Computed values

Ba2MgIn2As4 in C2/m by r2SCAN+rVV10 -> bulk modulus K 46 GPa
tetragonal SrYIn in P4/nmm by DFT-r2SCAN -> bulk modulus K 32 GPa
FeB-type MnB in Pnma by DFT-r2SCAN -> bulk modulus K 272 GPa
CaLa in P4/nmm by DFT-r2SCAN -> bulk modulus K 20 GPa
cubic ZrRhNiIn in F-43m by DFT-HSE06 -> bulk modulus K 166 GPa
AcPdTl in Pnma by DFT-r2SCAN -> bulk modulus K 69 GPa
NbNi9Al2 in P4/mmm by DFT-r2SCAN -> bulk modulus K 212 GPa
tetragonal BaCu5AuP2 in P4/mmm by DFT-r2SCAN -> bulk modulus K 80 GPa
tetragonal ordered Sc0.5In0.5N in P4/nmm by DFT-r2SCAN -> bulk modulus K 198 GPa
tetragonal InPO4 in I4_1/amd by DFT-PBEsol -> bulk modulus K 148 GPa; vs measured: InPO4 (Cmcm): bulk modulus 97 GPa (powder, synchrotron XRD in a diamond anvil cell)
MgGa2SiN4 in I-42m by DFT-r2SCAN -> bulk modulus K 194 GPa
Au2Sc2SeS3 in Cm by DFT-PBEsol -> bulk modulus K 25 GPa
hexagonal CaCuSb in P6_3/mmc by DFT-r2SCAN -> bulk modulus K 58 GPa
IrSiTe in P21/c by PET-OMat-S (machine-learned potential) -> bulk modulus K 131 GPa
monoclinic Sn2Se3 in Cc by r2SCAN+rVV10 -> bulk modulus K 20 GPa
cubic CrCoRuSi in F-43m by DFT-r2SCAN -> bulk modulus K 250 GPa